Computed values

Within r2SCAN+U, monoclinic CrPO4·H2O in C2/c is found to have a site moments (Cr) of 2.40 μB.
Within r2SCAN meta-GGA, cubic Ag4 Pd1 Sr1 in F-43m is found to have a unscreened plasma energy of free electrons of 4.90 eV, a lowest plasmon of 6.87 eV, an interband onset of 0.48 eV, a plasmonic quality −ε1/ε2 at 633 nm of 1.0, a sunlight absorbed by an opaque piece of 32 % and a daylight through a 10 nm film of 42 %.
Within HSE06 hybrid DFT, tetragonal Au1 Nb8 in I4/mmm (under biaxial strain of -1% in the (001) plane) is found to have a calculated band gap of 0.00 eV.
hexagonal B3 Sn1 Ta4 in P63/mmc was studied in r2SCAN meta-GGA, where its mean Bader charge (Ta) equals 1.39 e, its mean Bader charge (Sn) equals -0.62 e and its mean Bader charge (B) equals -1.65 e.
orthorhombic Co1 Sc6 Zn5 in Cmmm was studied in r2SCAN meta-GGA, where its calculated band gap equals 0.00 eV.
Within r2SCAN with HSE06 band edges, a MgRh/α-Ga2O3 (0001) Schottky junction (remark: this method failed its lab check) is found to have an electron barrier of 0.47 eV and a hole barrier of 4.15 eV.
Within r2SCAN meta-GGA, monoclinic Al2 Au4 Sc3 in C2/m (remark: metallic, and in good metals electrons carry most of the heat) is found to have a bulk over shear modulus of 2.48, a longitudinal sound speed of 4.13 km/s, a transverse sound speed of 2.12 km/s, a mean sound speed of 2.37 km/s, a Debye temperature of 267 K and a minimum lattice thermal conductivity of 0.66 W/(m K).
Within HSE06 hybrid DFT, orthorhombic Al1 In2 N3 in Cmc21 is found to have a formation energy of -0.44 eV per atom.
A neutral Ir vacancy in cubic Ge2 Ir1 in Fm-3m (24-site supercell, μ_Ge at the Ge-rich limit) was studied in SevenNet-l3i5 (machine-learned potential), where its formation energy equals 0.56 eV.
orthorhombic Ga2 In6 Mg1 in Immm was studied in r2SCAN meta-GGA, where its states at the Fermi level equals 0.37 per eV per atom.
LiMoO2 in R-3m was studied in HSE06 hybrid DFT, where its calculated band gap equals 2.83 eV.
orthorhombic Ge1 Sc1 in Cmcm was studied in r2SCAN meta-GGA, where its volume equals 19.1 Å³ per atom.
Within DFT (PBEsol), cubic Ni7 Zn1 in Fm-3m (remark: without LO-TO splitting) is found to have a highest zone-center phonon of 314 cm⁻¹.
tetragonal O3 U1 in I41/amd was studied in HSE06 hybrid DFT, where its calculated least direct gap equals 3.85 eV, its calculated band gap with spin-orbit coupling equals 3.42 eV and its calculated least direct gap with spin-orbit coupling equals 3.47 eV. When O3 U1 (P21) is measured, the band gap is 2.17 eV (experimental value quoted from Idriss). When O3 U1 (phase not stated) is measured, the band gap is 2.3 eV.
Within r2SCAN meta-GGA, monoclinic Ir1 P1 Zr2 in P21/m is found to have a bulk modulus of 166 GPa.
Within r2SCAN meta-GGA, tetragonal Al2 Sc1 Y1 in P4/mmm is found to have an interband ε2 (3 eV) of 16 and an interband ε2 (5 eV) of 4.9.
Within r2SCAN+SOC, conduction electrons in orthorhombic B1 Ca1 O4 Sc1 in Pnma is found to have a Seebeck coefficient at 900 K (doping 1e+18 per cm³) of -766 μV/K, a Seebeck coefficient at 900 K (doping 1e+19 per cm³) of -568 μV/K, a Seebeck coefficient at 900 K (doping 1e+20 per cm³) of -370 μV/K and a Seebeck coefficient at 900 K (doping 1e+21 per cm³) of -176 μV/K.
rhombohedral Au6 Mg1 Zn8 in R-3 was studied in r2SCAN meta-GGA, where its mean interband ε2 from 800 to 2500 nm equals 24.
AgInBr4 in P-42c was studied in r2SCAN+rVV10, where its electron mass (in the ab plane) equals 0.41 m_e and its electron mass (along c) equals 0.44 m_e.
Within r2SCAN+rVV10, NaCl-type PaN (111) on cuprite Cu2O (111) is found to have a shortest distance across of 2.19 Å and an interface dipole of -1.08 eV.
Within r2SCAN meta-GGA, tetragonal Bi2 Hf3 Pd4 Sb2 in I-42m is found to have an electron Frohlich coupling of 0.094, an electron polaron binding of 2.1 meV, an electron polaron mass of 0.24 m_e, a hole Frohlich coupling of 0.143, a hole polaron binding of 3.2 meV and a hole polaron mass of 0.51 m_e.
Within HSE06 hybrid DFT, orthorhombic H2 Po1 Th1 in Pmmn is found to have a calculated least direct gap of 0.85 eV, a calculated band gap with spin-orbit coupling of 0.47 eV and a calculated least direct gap with spin-orbit coupling of 0.54 eV.
Within r2SCAN+rVV10, monoclinic Ho1 Na2 Se4 Tm1 in P2/m is found to have an electron effective mass of 0.51 electron masses.
monoclinic Cd1 Na2 O2 in P21/c was studied in r2SCAN+SOC, where its valence spin splitting equals 0.00 meV, its valence spin splitting coefficient α equals 0.00 eV Å, its conduction spin splitting equals 0.00 meV and its conduction spin splitting coefficient α equals 0.00 eV Å.
hexagonal As1 La1 Zn1 in P63/mmc was studied in HISS, where its elastic constant C33 equals 108.4 GPa, its elastic constant C44 equals 67.21 GPa, its Poisson's ratio (Hill average) equals 0.225, its longitudinal speed of sound in a polycrystal equals 4.641 km/s, its transverse speed of sound in a polycrystal equals 2.764 km/s and its elastic Debye temperature equals 323.3 K.
CoMnCrO4 in P4122 was studied in r2SCAN+U, where its other spins edge below the valence band top equals 1.59 eV and its other spins edge above the conduction band bottom equals 1.71 eV.
hexagonal Ge2Sb2Te5 in P-3m1 was studied in r2SCAN+D4, where its volume equals 30.1 Å³ per atom.
tetragonal C1 Ga4 N2 O1 in I-42m was studied in DFT (PBEsol), where its static dielectric constant equals 12.1.
cubic Mo1 O2 in Fm-3m was studied in r2SCAN+D3(BJ)-ATM, where its magnetic moment equals 0.67 μB per atom.
Within r2SCAN+SOC, cubic Co23 Zr6 in Fm-3m is found to have an orbital moments (spins along a, Zr) of -0.014 μB.
amorphous Ta0.5Ti0.3Nb0.2O2.35 was studied in r2SCAN with HSE06's shift (remark: a learned potential made the glass), where its calculated Tauc gap equals 4.34 eV and its refractive index at 633 nm equals 2.153.
Within r2SCAN+rVV10, orthorhombic Br8 Li3 Os1 in C222 is found to have an electron mass (along a) of 1.4 m_e, an electron mass (along b) of 3.2 m_e and an electron mass (along c) of 22 m_e.